Formula & Space group & Case & Method & Result & experiment \\
\hline
GaAlF$_{6}$ & R$\bar{3}$ & V$_{\mathrm{Ga}}$ & r2SCAN with HSE06 band edges & unpaired electron count at charge +2 1; unpaired electron count at charge -2 1; unpaired electron count at charge -3 0.00 & - \\
HoMn$_{2}$ & P6$_{3}$/mmc & - & DFT-r2SCAN & D(E$_{F}$) 0.77 per eV per atom & - \\
(01$\bar{1}$2)-oriented Sr$_{3}$Fe$_{2}$RuO$_{9}$ surface & P$\bar{3}$m1 & outermost layer a half-occupied layer of O, subsurface SrRu$_{0.5}$O (out of SrRuO), a half-occupied layer of O and SrFeO and, on the other side, outermost layer a half-occupied layer of O, subsurface 0.5 Ru (out of SrRuO), a half-occupied layer of O and SrFeO & DFT-r2SCAN & mean surface energy γ 1.16 J/m2; average tensile surface stress (τ$_{11}$ + τ$_{22}$)/2 1.0 N/m & - \\
GeC & P3m1 & P = 4 GPa & DFT-HSE06 & lattice constant a 3.202 Å; c lattice constant 36.67 Å; crystal density 6.045 g/cc; average nearest-neighbor distance ⟨d$_{NN}$⟩ 1.961 Å; shortest Ge–X distance (X in the first shell) 1.960 Å; maximum distance from Ge to its first-shell neighbors 1.970 Å & - \\
Pb3CdSe2Te2 & R3m & - & DFT (LDA) & cell volume per atom 36.0 A^3/atom & - \\
PdRb2I2Br4 & I4/mmm, tetragonal & - & DFT-HSE06 & ε$_{inf}$ 7.47; optical refractive index 2.73; refractive index anisotropy (Δn) 1.614; electronic zero-frequency reflectivity R(0) 0.216; electronic part of the polarisability (α$_{el}$) 49.0 Å³ per formula unit & - \\
B2 LuZn & Pm-3m & - & DFT-r2SCAN & cell volume per atom 20.7 A^3/atom & volume = 21.27 Å³/atom (diffraction) \\
PtAgCu$_{6}$ & P4/mmm & - & EAM (force field) & lowest q = 0 optical phonon frequency ν$_{opt}$ (minus sign if imaginary) 78.60 1/cm & - \\
PdTiTe$_{4}$ & P2/m & - & r2SCAN+rVV10 & shear modulus G 13.0 GPa; Young's modulus E 34.9 GPa; Poisson's ratio 0.34; crystal density 6.89 g/cc; bulk modulus of elasticity 33.4 GPa; Ranganathan–Ostoja-Starzewski anisotropy index 3.6 & - \\
LaMnCuGe$_{2}$ & I$\bar{4}$m2 & - & DFT-r2SCAN & Fermi-level DOS projected onto La 5d orbitals (per eV per La atom) 0.54; Fermi-level DOS projected onto La 4f orbitals (per eV per La atom) 0.083; Fermi-level DOS projected onto Mn 3d orbitals (per eV per Mn atom) 0.49; Fermi-level DOS projected onto Cu 3d orbitals (per eV per Cu atom) 0.12; Fermi-level DOS projected onto Ge 4s orbitals (per eV per Ge atom) 0.028; Fermi-level DOS projected onto Ge 4p orbitals (per eV per Ge atom) 0.25 & - \\
SrCa$_{2}$S$_{3}$ & P$\bar{3}$m1 & - & DFT-r2SCAN & theoretical direct band gap 3.51 eV & - \\
rock-salt AlN & - & - & HSE06+D3 & formation energy per atom -1.54 eV/atom & AlN (P63mc): formation enthalpy = -76.47 kcal/mol (single crystal, 298.15 K, direct nitridation calorimetry) \\